DFT results

[r²SCAN+D3] FeB-type titanium monosilicide in Pnma: cell length a = 6.457 angstrom, unit cell dimension b = 3.612 angstrom, length of lattice vector c = 4.962 angstrom; vs experimental value: a = 6.55, b = 3.64, c = 4.99 Å (published cell of synthetic TiSi, on the paper's own axes)